formula; space group; system; measured; theory; remark; calculated electronic band gap [eV]
cubic sodium hydride (NaH); Fm-3m; -; -; GW (G₀W₀@r2SCAN); -; 6.76
monoclinic Co3AsO8; C2/m; -; -; HSE06 hybrid DFT; -; 2.60
monoclinic LaPuNIBr2; C2/m; -; -; HSE06 hybrid DFT; -; 2.42
monoclinic lithium lead rhodium oxide (Li2PbRh2O6); C2/m; -; -; HSE06 hybrid DFT; -; 2.23
monoclinic lutetium yttrium oxide (Lu15YO24); C2; -; -; HSE06 hybrid DFT; -; 5.35
triclinic C6H9O9P3; P-1; -; -; r2SCAN+rVV10; -; 4.20
monoclinic Ag3Cu5 intermetallic; Cm; at the lattice parameters of Ag3Al5; -; r2SCAN meta-GGA; -; 0.00
tetragonal nickel tin phosphide (Ni5SnP); P4/mmm; -; -; r2SCAN+rVV10; -; 0.00
tetragonal RuGeSi; P4/nmm; (001) surface, film thickness 5.4 Å; -; HSE06 hybrid DFT; -; 0.00
cubic MnAuZn2 intermetallic; Fm-3m; -; -; r2SCAN meta-GGA; -; 0.00
SrCl2; P63/mmc; -; SrCl2 (Fm-3m): band gap = 7.5 eV (Cl K and L2); r2SCAN meta-GGA; -; 4.34
tetragonal Ti4Mn3Pd intermetallic; P4/mmm; -; -; r2SCAN meta-GGA; doubtful; 0.00
Cs2NiAs2; P21/c; -; -; HSE06 hybrid DFT; -; 0.00
Ni3Zn; I4/mmm; -; -; r2SCAN meta-GGA; -; 0.00
tetragonal MoFe2Pt3 intermetallic; P4/mmm; -; -; HSEsol; -; 0.00
tetragonal NbAg5Zn4 intermetallic; P4/mmm; -; -; HSEsol; -; 0.00
δ′-NbN; P63/mmc; +1.6% uniaxial strain along [0001]; unstrained NbN (phase not stated): band gap = 0 eV (a metal, no gap); HSE12; -; 0.00
calcium palladium nickel phosphide (CaPdNiP2); -; (100) thin film, around 8 Å in thickness; -; HSE06 hybrid DFT; -; 0.00
hexagonal Mg3La3Pt2Ag intermetallic; P-62m; -; -; DFT-LDA; -; 0.00
Ti2P2O9; P21/c; -1.6% uniaxial strain along [010]; -; HSE06 hybrid DFT; -; 4.86
hexagonal ZnNi2In intermetallic; P6_3/mmc; -; -; HSE12; -; 0.00
BaGeP2; I-42d; -; -; HSE06 hybrid DFT; -; 1.12
BaSr2(PO4)2; R-3m; -; -; r2SCAN meta-GGA; -; 6.39
Ca(VO)2(PO4)2; Fdd2; -; -; r2SCAN+U; -; 1.69